Simulation summary

As$_{3}$Ga$_{5}$Te$_{3}$ (Pmm2, #25) by r2SCAN+rVV10 -> volume 26.1 Å³ per atom
vertical Mo$_{0.5}$W$_{0.5}$S$_{2}$/WS$_{2}$ heterostructure of monolayers by r2SCAN+rVV10 with HSE06 band edges (remark: this method failed a lab check: barrier for holes) -> hole barrier from the lower sheet into the upper 0.228 eV
layered antiperovskite Na$_{4}$OI$_{2}$(001)/P-AuBr(001) interface by r2SCAN+rVV10 with HSE06 band edges -> valence offset (film less substrate) 0.422 eV, conduction offset (film less substrate) 1.64 eV
double perovskite Ca$_{3}$O$_{6}$Re by DFT (r2SCAN) -> mean electron mass 2.20 electron masses
AlB$_{2}$Co$_{5}$Mg$_{2}$ (P4/mbm, #127) by DFT (r2SCAN) -> unscreened plasma energy of free electrons 3.50 eV, least unscreened plasma energy over polarisations 2.59 eV, lowest plasmon 16.28 eV, plasmonic quality −ε1/ε2 at 633 nm 0.02, sunlight absorbed by an opaque piece 46 %, daylight through a 10 nm film 32 %
C$_{4}$TaWZr$_{2}$ (R$\bar{3}$m, #166), lattice fixed to that of VWZr$_{2}$C$_{4}$ by N12 -> density of states within about 0.2 eV of the Fermi level 0.283 states/eV per atom
Cu$_{4}$ScSi$_{4}$Zr$_{2}$ (Immm, #71) by DFT (r2SCAN) -> colour CIELAB (L*) 76, colour CIELAB (a*) 1, colour CIELAB (b*) -1, colour CIELAB (C*) 1
Nb8Re (I4/mmm) by DFT-PBEsol -> bulk modulus 201 GPa
Ba2In2O5 (Ima2), +1% biaxial strain in the (001) plane by DFT (r2SCAN) -> energy relative to the unstrained cell 1.971 meV/atom, mean in-plane stress, positive in tension 1.831 GPa
Ir$_{4}$Pt$_{4}$TaW$_{3}$ (Amm2, #38), (100) slab by DFT (r2SCAN) -> surface energy 2.31 J/m²
AlBr$_{6}$La (P$\bar{1}$, #2) by PBEsol ΔSCF, scaled to measurement -> estimated energy of Ce³⁺'s lowest 4f-5d absorption 3.60 eV
GeMg$_{6}$O$_{8}$ (Fm$\bar{3}$m, #225), V$_{\mathrm{O}}$ center, 24e (0.23, 0, 0) by DD-RSH-CAM (remark: further charges may be stable) -> transition level above valence band (+2/+1) 4.41 eV, transition level below conduction band (+2/+1) 3.86 eV, transition level above valence band (+1/0) 4.98 eV, transition level below conduction band (+1/0) 3.30 eV